Computed values

crystal  space group  system  method  remark  result  expt.
trigonal In$_{2}$S  P31m  holes  HSE06 + spin-orbit coupling  -  thermopower at 600 K for a doping level of 1e+18 cm⁻³ 68 μV K⁻¹; thermopower at 600 K for a doping level of 1e+19 cm⁻³ 69 μV K⁻¹; thermopower at 600 K for a doping level of 1e+20 cm⁻³ 78 μV K⁻¹; thermopower at 600 K for a doping level of 1e+21 cm⁻³ 53 μV K⁻¹  -
cubic Ru$_{2}$Si  Fm-3m  (210)-oriented surface  r2SCAN  -  specific surface energy 1.79 J m⁻²  -
AgAu4Al  Cmmm  -  r2SCAN  -  interband ε$_{2}$ at 3 eV 6.7; interband ε$_{2}$ at 5 eV 4.3  -
orthorhombic ScCo$_{2}$Al  Pmma  -  r2SCAN  -  unscreened free-carrier plasma energy ħω_p 3.35 eV; smallest principal value of unscreened ħω_p 2.60 eV; lowest-energy plasmon 14.55 eV; plasmonic figure of merit −ε′/ε″ at 633 nm 0.01; solar absorptance α$_{s}$ (opaque) 40 %; luminous transmittance T$_{lum}$ for a 10 nm thin film 21 %  -
tetragonal ScAl$_{4}$Sb$_{5}$  I-4  -  SevenNet-l3i5 (machine-learned potential)  -  incompressibility 43 GPa  -
TiO2-OI  Pbca  -  r2SCAN  -  modulus of elasticity in shear 111 GPa; Young's modulus E 287 GPa  TiO2 (P42/mnm): shear modulus 111.6 GPa (Hill average of measured elastic constants); TiO2 (rutile, P42/mnm): Young's modulus 282 GPa (polycrystal, 298 K)
cubic ZrV$_{2}$O$_{7}$  Pa-3  -  GW (G₀W₀@r²SCAN)  -  theoretical minimum direct band gap 4.68 eV; quasiparticle weight at the valence band maximum 0.72; quasiparticle weight at the conduction band minimum 0.74; theoretical E$_{gap}$ with SO coupling 4.65 eV; theoretical smallest direct gap including spin–orbit coupling (SOC) 4.68 eV  optical gap 2.05 eV (ceramic, 298 K, UV-vis absorption)
tetragonal Rb$_{3}$Np$_{2}$O$_{5}$F$_{2}$  I4/mmm  -  r2SCAN  -  effective density of states for holes at T = 300 K 4.2e+20 cm^-3; VB1–VB2 splitting in the spin channel of the VBM 0.00 eV; magnitude of the VBM offset between spin channels 1.76 eV  -
monoclinic Ca$_{2}$ReN$_{3}$  C2/c  -  HSE06  -  theoretical E$_{gap}$ 0.00 eV  -
TlHg2UBr6  Fm-3m  -  r²SCAN+U  -  VB1–VB2 splitting in the spin channel of the VBM 0.00 eV  -
scheelite-type KTcO4  I41/a  V on Tc's site  r²SCAN with HSE06 band edges  -  ZPL energy for electron capture by the +1 charge state 2.51 eV; lattice relaxation energy for electron capture by the +1 charge state 1.06 eV; mean phonon energy of the q → q − 1 electron-capture transition with q = +1 85 meV; lower-bound estimate of the Huang–Rhys parameter S for electron trapping in charge state +1 12.5; peak photon energy emitted if electron capture by the +1 charge state is radiative 1.45 eV  -
film of RbNdS$_{2}$ (0001) on MgB$_{4}$ (100), fit 2  -  -  r²SCAN+rVV10  -  ideal work of separation 0.543 J m⁻²; shortest interfacial contact distance 2.72 Å; interface dipole barrier -3.22 eV  -
orthorhombic Nb$_{2}$CSi  Imm2  -  r2SCAN  -  density ρ 7.109 g cm⁻³; average distance from each atom to its closest neighbor 2.209 Å; unit cell dimension a 3.049 Å; unit-cell parameter b 7.272 Å; lattice constant c 4.760 Å; avg. NN distance at the Nb site (2 neighbors) 2.414 Å  -
Si$_{49}$Te$_{51}$ glass (at.%)  -  -  r²SCAN+rVV10  a learned potential made the glass; this method failed its lab check; its conductivities tend to be low  thermal conductivity at 300 K from Allen-Feldman theory 0.135 W/(m·K); thermal diffusivity (300 K) 0.117 mm²/s  -
trigonal YbMn$_{2}$As$_{2}$  P-3m1  -  r2SCAN  -  mean atoms-in-molecules (AIM) basin volume for Yb 16.5 Å³; mean atoms-in-molecules (AIM) basin volume for Mn 14.5 Å³; mean atoms-in-molecules (AIM) basin volume for As 29.0 Å³  -
NaBr (100) with an InP (100) overlayer  -  -  r²SCAN+rVV10 with HSE06 band edges  -  valence band offset (film relative to the substrate) 2.77 eV; conduction band offset (film relative to the substrate) -1.19 eV  -
tetragonal CaPt$_{2}$In$_{7}$  I4/mmm  -  r2SCAN  -  partial DOS of Ca 3d states at E$_{F}$ per eV and Ca atom 0.55; partial DOS of Pt 5d states at E$_{F}$ per eV and Pt atom 0.23; partial DOS of In 5s states at E$_{F}$ per eV and In atom 0.073; partial DOS of In 5p states at E$_{F}$ per eV and In atom 0.41  -
trigonal Li$_{3}$PrBi$_{2}$  P-3m1  conduction electrons  r²SCAN + spin-orbit coupling  The undoped crystal's own electrons and holes change the coefficient by 10 μV/K or more up to 10²¹ per cm³ at 300 K, up to 10²¹ at 600 K and up to 10²¹ at 900 K, and the second set's often at heavier doping and lower temperature too. Those values hang on the overlap, and on giving electrons and holes the same relaxation time. r2SCAN can close a real gap. In the DFT code and without spin-orbit coupling, HSE06 gives these bands no gap  thermopower at 600 K for a doping level of 1e+18 cm⁻³ -21 μV K⁻¹; thermopower at 600 K for a doping level of 1e+19 cm⁻³ -22 μV K⁻¹; thermopower at 600 K for a doping level of 1e+20 cm⁻³ -30 μV K⁻¹; thermopower at 600 K for a doping level of 1e+21 cm⁻³ -56 μV K⁻¹  -
hexagonal Li$_{2}$WN$_{2}$  P6$_{3}$/mmc  temperature: 300  r2SCAN  -  c-axis lattice thermal conductivity at 300 K from the Boltzmann transport equation with r2SCAN 12.97 W/(m·K)  -
cubic MoMg$_{6}$  Fm-3m  -  LDA  -  ΔE$_{f}$ 0.26 eV/atom  -
EuNiIn2  Cmcm  -  r2SCAN  -  modulus of elasticity in shear 30.1 GPa; Young's modulus E 77.4 GPa; lateral contraction ratio ν 0.28; density ρ 8.26 g cm⁻³; B 56.7 GPa; universal anisotropy factor A$_{U}$ 1.0  -
tetragonal Cu$_{3}$In$_{3}$SiSe$_{8}$  P-4  -  r²SCAN+rVV10  -  ratio of bulk modulus to shear modulus 2.37; P-wave velocity V$_{P}$ 3.93 km/s; v$_{t}$ 2.04 km/s; average acoustic velocity 2.28 km/s; Debye temperature T$_{D}$ 235 K; amorphous limit of the lattice thermal conductivity 0.53 W/(m·K)  -
monoclinic VMoGe$_{4}$  C2/m  -  GAM  -  D(E) averaged from about 0.2 eV below to about 0.2 eV above E$_{F}$ 0.396 states/eV per atom  -
tetragonal SrPd$_{2}$PtAs  P4/nmm  -  r2SCAN  -  interband ε$_{2}$ at 3 eV 13; interband ε$_{2}$ at 5 eV 5.1  -